Simulation summary

formula  symmetry  case  theory  remark  electrical resistivity at 300 K [uOhm cm]  measured
SrRhGa4  Pmma  -  r²SCAN  -  33.0  -
Lu$_2$Au$_3$Al$_5$  Cmc2$_1$, orthorhombic  -  r²SCAN  -  25.9  -
TaTiSi2  Pmn21  on the lattice of ZrTiSi2  r²SCAN  -  38.5  -
Hf$_2$InS  R3m, rhombohedral  with the lattice vectors of Ti$_2$InS  PBEsol  -  26.6  -
LaScNi$_4$In$_2$  P-6m2, hexagonal  with the lattice vectors of LaYNi$_4$In$_2$  r²SCAN  -  30.6  -
Ba$_2$PtIrN$_2$  Pmmm, orthorhombic  -  PBEsol + spin-orbit coupling  -  5.9  -
NiCu$_3$  Cmmm, orthorhombic  -  r²SCAN  -  2.8  Cu0.75Ni0.25 (alloy, Fm-3m): resistivity 30.6 μΩ cm (polycrystal, 293 K, annealed, nominal composition)
PtPd  P6$_3$/mmc, hexagonal  with the lattice vectors of PtAu  PBEsol  -  21.3  -
AgLaCuGa$_2$  I-4m2, tetragonal  with the lattice vectors of MgLaCuGa$_2$  PBEsol  -  35.8  -
RuRh$_2$Ga$_3$  P4/mmm, tetragonal  -  r²SCAN  -  8.9  -
Mg$_2$WPt$_3$  P4/mmm, tetragonal  -  PBEsol  -  8.8  -
δ-titanium nitride  -  -  PBEsol  -  14.1  resistivity 25 μΩ cm (bulk)
CuAl$_5$  C2/m, monoclinic  -  PBEsol  -  5.7  -
Y6Mg5In  Cmmm  -  r²SCAN  -  48.0  -
kotulskite (PdTe)  P63/mmc  -  PBEsol + spin-orbit coupling  -  27.0  resistivity 61.7 μΩ cm (NiAs-type hexagonal, single crystal, 300 K, four-probe resistivity)
Hf$_2$GaC  R-3m, rhombohedral  -  PBEsol  -  15.8  -
BaSr$_2$Al$_2$Sn$_2$  Immm, orthorhombic  -  r²SCAN  -  82.0  -
Ca$_2$Cu$_9$Au  Pmmm, orthorhombic  -  r²SCAN  -  6.8  -
LaNi2AsN  Cmcm  -  r²SCAN  -  38.0  resistivity 350 μΩ cm (polycrystal, 295 K, DC resistivity)
RuSn$_2$  I4/mcm, tetragonal  -  PBEsol + spin-orbit coupling  -  23.0  -
TmZn$_{12}$  I4/mmm, tetragonal  -  r²SCAN  -  10.0  -
Zr3B4S  P63/mmc  -  PBEsol  -  9.2  -
Ni$_3$InGa$_2$  P6/mmm, hexagonal  -  r²SCAN  -  8.9  -
LaRhGe  P4/nmm  -  r²SCAN  doubtful  74.8  -
TiIr$_3$  Pm-3m, cubic  with the lattice vectors of TiNi$_3$  PBEsol  -  4.2  -
BaRuRhP$_2$  I-4m2, tetragonal  -  r²SCAN  -  26.6  -
Cu$_3$Al$_5$  Fmm2, orthorhombic  -  r²SCAN  -  6.3  -
Hf$_2$Ga  I4/mcm, tetragonal  -  PBEsol + spin-orbit coupling  -  36.0  -
SrCuGe  P6$_3$/mmc, hexagonal  -  PBEsol  -  29.9  -
AgAl$_5$  P4/mmm, tetragonal  -  r²SCAN  -  4.7  -
LaRh$_3$B$_2$  P6/mmm, hexagonal  -  r²SCAN  -  32.0  -
BaAuAl$_6$  P4/mmm, tetragonal  -  r²SCAN  -  16.4  -